DFT results

CaIn2Se4 [Cccm] was studied in r2SCAN+rVV10, where its one-dimensional rms displacement of Ca atoms at 298 K equals 0.138 Å, its one-dimensional rms displacement of In atoms at 298 K equals 0.119 Å and its one-dimensional rms displacement of Se atoms at 298 K equals 0.115 Å.
Fddd Ag2SO4(011) on Pm-3m SrTiO3(110) was studied in r2SCAN+rVV10, where its interface separation energy equals 1.25 J m-2, its shortest nearest-neighbour distance across the interface equals 2.31 Å and its dipole-induced potential shift at the interface equals -0.814 eV.
Within r2SCAN, Be2SnZn2Te5 [Imm2, orthorhombic] is found to have a lowest zone-center optical phonon frequency (negative if imaginary) of 22.88 1/cm.
Sr vacancy in Sr2Bi2O7 [Imma] (site 4c at 0.25 0.25 0.25) was studied in r2SCAN with HSE06 band edges, where its N_unpaired (q = +3) equals 1, its N_unpaired (q = +2) equals 2, its N_unpaired (q = +1) equals 1, its N_unpaired (q = 0) equals 0.00 and its N_unpaired (q = -2) equals 0.00.
Zn2InSb2 [I4/mmm, tetragonal] (ε_biax = -2.4% in the (110) plane) was studied in HSE06, where its calculated electronic band gap equals 0.00 eV.
Within r2SCAN, V2OsC [P63/mmc, hexagonal] is found to have a modulus of rigidity of 144 GPa and a tensile modulus of 373 GPa.
P-type conduction in CaV2O6 [C2/m, monoclinic] was studied in r2SCAN+SOC, where its S (300 K, doping 1e+18 cm⁻³) equals 756 μV K⁻¹, its S (300 K, doping 1e+19 cm⁻³) equals 558 μV K⁻¹, its S (300 K, doping 1e+20 cm⁻³) equals 361 μV K⁻¹ and its S (300 K, doping 1e+21 cm⁻³) equals 170 μV K⁻¹.
Within r2SCAN, MoGa2Si [Cmcm, orthorhombic] is found to have a formation energy per atom of -0.11 eV per atom.
Within MACE-MPA-0 (machine-learned potential), Pd5AuBi4 [Immm, orthorhombic] (remark: without LO-TO splitting) is found to have a top zone-centre optical mode of 165 1/cm.
MgTeO4 [P21/c, monoclinic] (temperature: 600 K) was studied in r2SCAN, where its median mean free path (MFP) of heat-conducting phonons equals 21 nm, its thermal-conductivity-weighted median phonon group velocity equals 4.0 km/s and its τ_median of heat-conducting phonons equals 4.9 ps.
Within PBEsol, ordered ZnS0.25Se0.75 [P3m1, trigonal] ((0001)-plane biaxial strain: -1.5%, cell clamped out of plane) is found to have a calculated electronic band gap of 1.40 eV.
SrCa3Pt [Pmn21] was studied in r2SCAN+rVV10, where its exfoliation energy (E_exf) equals 56.7 meV Å⁻², its exfoliation energy per atom equals 305 meV atom⁻¹, its N(EF) of the monolayer equals 0.75 per eV per atom, its monolayer work function equals 2.69 eV and its geometric thickness of one layer (without vdW radii) equals 4.97 Å.
Within r2SCAN+rVV10, PtTe5 [Cmmm, orthorhombic] is found to have a formation energy per atom of -0.13 eV per atom.
BiMgO3 [R-3, rhombohedral] was studied in r2SCAN, where its electron DOS mass mde equals 1.7 mₑ, its effective DOS Nc (T = 300 K) equals 5.3e+19 cm^-3, its E_CB2 − E_CB1 equals 3.34 eV, its hole effective mass mp* equals 2.2 mₑ, its hole density-of-states effective mass equals 7.7 mₑ and its valence band effective density of states Nv at 300 K equals 5.3e+20 cm^-3.
HfIr2In [Fm-3m, cubic] was studied in r2SCAN, where its average volume per atom equals 17.0 Å3/atom.
SnPtS2Se2 [P-3m1] was studied in r2SCAN+D3(BJ), where its calculated electronic band gap equals 0.44 eV.
Ni7Cu [Fm-3m, cubic] was studied in r2SCAN, where its real permittivity ε′ at 633 nm equals -12 and its imaginary relative permittivity (2nk) at 633 nm equals 20.
Within r2SCAN+rVV10, CuIrTe4 [C2/m, monoclinic] is found to have a dNN(Cu–Te) of 2.56 Å and a dNN(Ir–Te) of 2.62 Å.
Li2MgPt2Si2 [R-3m, rhombohedral] was studied in r2SCAN, where its Fermi-level DOS including spin-orbit effects equals 0.26 per eV per atom and its cohesive energy Ec including the spin-orbit interaction equals 4.22 eV per atom.
Cs6ZnCl8 [R-3, rhombohedral] was studied in r2SCAN+rVV10 shifted to the HSE06 gap, where its long-wavelength refractive index equals 1.66, its electronic contribution to the dielectric constant equals 2.76, its refractive index n (λ = 589 nm) equals 1.68, its static electronic birefringence equals 0.002, its Δn(589 nm) equals 0.003 and its Abbe number equals 45.
Within N12, Y3GaO6 [Cmc21, orthorhombic] (at 12 GPa) is found to have a calculated smallest valence-to-conduction band gap at the same k-point of 4.474 eV. Measurements on Y3GaO6 (Cmc21) at ambient pressure find a band gap of 5.49 eV (powder, UV-visible absorption).
the Fm-3m copper(111)/P-3m1 MgO2H2(0001) interface was studied in r2SCAN+rVV10 (remark: this method failed a lab check: work of separation), where its interface separation energy equals 0.434 J m-2.
C6H14N2O9 [C2/c] was studied in r2SCAN+rVV10, where its number of 2p electrons per nitrogen atom in filled states equals 3.9 and its band center ε_2p − E_VBM of occupied N states equals -6.75 eV.
MgRh2IrO6 [R3, rhombohedral] was studied in r2SCAN shifted to the HSE06 gap, where its long-wavelength refractive index equals 3.11, its electronic contribution to the dielectric constant equals 9.65, its refractive index n (λ = 589 nm) equals 2.83, its static electronic birefringence equals 0.295, its Δn(589 nm) equals 0.548 and its direct absorption onset at α = 1 μm⁻¹ equals 1.81 eV.